Computed values

Formula & Symmetry & Functional & Result & expt. \\
\hline
Ba$_4$Gd$_2$Cd$_3$S$_{10}$ & Cmc2$_1$, #36 & r2SCAN+rVV10 & average Ba vibrational frequency ω$_{av}$ 89 1/cm; average Gd vibrational frequency ω$_{av}$ 104 1/cm; average Cd vibrational frequency ω$_{av}$ 98 1/cm; average S vibrational frequency ω$_{av}$ 214 1/cm & - \\
Na$_2$Mg$_5$(PO$_4$)$_4$ & P$\bar{1}$, #2 & r2SCAN & atomic volume 11.2 Å3/atom & volume = 11.21 Å³/atom (297 K, diffraction) \\
Li$_4$SnSiO$_6$ & C2, #5 & r2SCAN & convex hull distance ΔE$_{hull}$ 69 meV per atom; cohesive energy 4.94 eV atom⁻¹; ρ$_{calc}$ 4.26 g/cm³; formation enthalpy with spin-orbit coupling -2.327 eV atom⁻¹ & - \\
Ti$_{31}$N$_{38}$ & P$\bar{4}$m2, #115 & r2SCAN & ρ$_{calc}$ 4.25 g/cm³; ΔE vs. competing phases 115 meV per atom; cohesive energy 6.41 eV atom⁻¹; D(E$_F$) 0.31 per eV per atom & - \\